When an isolated sheet of MoSn4S10 in No. 12 (1-layer) is calculated with HSE (remark: doubtful), the calculated energy band gap is 0.5 eV.

We ran GGA-PBEsol on Sr4MgTe5 in No. 139 and found that its calculated energy band gap is 1.4 eV.

We ran HSE on Sr2Sb2S5 in No. 29 and found that its calculated energy band gap is 1.8 eV.

When the (010) facet of Y2ScIn3Se6 in No. 12 (slab thickness = 18.0 Å) is calculated with r²SCAN, the calculated energy band gap is 0.8 eV.

We ran DD-r2SCANH on pyrochlore In2Si2O7 and found that its calculated energy band gap is 4.8 eV.

When Th5Np3S8 in No. 166 is calculated with r²SCAN, the calculated energy band gap is 0.0 eV.

We ran HSE on Sr2YScNi4Zn2 in No. 21 and found that its calculated energy band gap is 0.0 eV.

We ran rVV10 on rock-salt AgBr in Fm-3m and found that its calculated energy band gap is 0.5 eV. As measured, it has a band gap of 2.5 eV (powder, UV-vis diffuse reflectance).

When SrCu2O2 in No. 141 is calculated with r²SCAN, the calculated energy band gap is 2.1 eV. As measured, it has a band gap of 3.3 eV.

When ScTiNi2 in No. 225 is calculated with r²SCAN, the calculated energy band gap is 0.0 eV.

When Cs3IBr in No. 11 is calculated with r2SCAN+rVV10, the calculated energy band gap is 0.0 eV.

We ran HSE on cubic double perovskite Ba2BiTaO6 and found that its calculated energy band gap is 3.7 eV. In the lab, Ba2BiTaO6 (R-3) shows a band gap of 3.2 eV (film, 40 nm, optical absorption).

We ran HSE on ordered Ga0.4Al0.6N in No. 44 and found that its calculated energy band gap is 4.4 eV. In the lab, Ga0.4Al0.6N (alloy, wurtzite, P63mc) shows a band gap of 4.72 eV (film, 295 K, optical transmission).

When CrRu2Sn in Fm-3m is calculated with HSE (remark: not the ground state), the calculated energy band gap is 0.0 eV.

We ran G₀W₀@r2SCAN, plus r2SCAN's shift by spin-orbit coupling on KBiSe2 in R-3m (on the r2SCAN+rVV10 structure) and found that its calculated energy band gap is 1.4 eV. In experiments on it, the band gap is 1.09 eV (powder, diffuse reflectance).

We ran r2SCAN+rVV10 on AcPdScTe3 in P21/m and found that its calculated energy band gap is 0.0 eV.

When alpha-Sn in Fd-3m is calculated with r²SCAN, the calculated energy band gap is 0.0 eV. Experiment gives Sn (Fd-3m) a band gap of 0.0 eV (α (gray tin), zero-gap).

We ran r2SCAN+rVV10 on CaYIn2Te4 in No. 10 and found that its calculated energy band gap is 0.0 eV.

We ran r²SCAN on NbTaW2Si2 in No. 42 (in the unit cell of HfTaW2Si2) and found that its calculated energy band gap is 0.0 eV.

We ran HSE on PbNiO3 in Pm-3m and found that its calculated energy band gap is 0.0 eV.

We ran GGA-PBEsol on MgY2 in No. 139 and found that its calculated energy band gap is 0.0 eV.

When AuPd4 in No. 71 is calculated with HSE (remark: doubtful: it relaxed to a cell whose proportions differ from the given one's by over 8%), the calculated energy band gap is 0.0 eV.

We ran OFR2 on H2Sb2ZrO6 in No. 164 and found that its calculated energy band gap is 3.2 eV.

We ran HSE12s on a (110) film of TiNb (about 10 Å thick, with Al for the outermost Nb) and found that its calculated energy band gap is 0.0 eV.

We ran WC on cubic Cs2NaAlF6 ((001) in-plane biaxial strain of -2%) and found that its calculated energy band gap is 6.8 eV.

We ran r2SCAN+rVV10 on AgCuHgGeTe4 in No. 82 and found that its calculated energy band gap is 0.0 eV.

When the (10-10) facet of V3Mo3Sb2 in No. 155 (slab thickness = 4.1 Å) is calculated with HSE, the calculated energy band gap is 0.0 eV.

We ran DFT-LDA on Ru3Cu2Co2 in No. 12 and found that its calculated energy band gap is 0.0 eV.

When β-TeO3 ((0001) in-plane biaxial strain of -2%) is calculated with GLLB-SC, the calculated energy band gap is 3.2 eV. In experiments on unstrained TeO3 (R-3c), the optical gap is 3.1 eV (at an unstated temperature, by diffuse reflectance).

We ran HSE on Ba2La(CO3)3F in No. 11 and found that its calculated energy band gap is 6.6 eV.

When ordered ZnSe0.125Te0.875 in No. 115 is calculated with evGW0@PBEsol, the calculated energy band gap is 2.1 eV.

When Cs3Al11O18 in P-3m1 is calculated with r2SCAN+rVV10, the calculated energy band gap is 4.5 eV.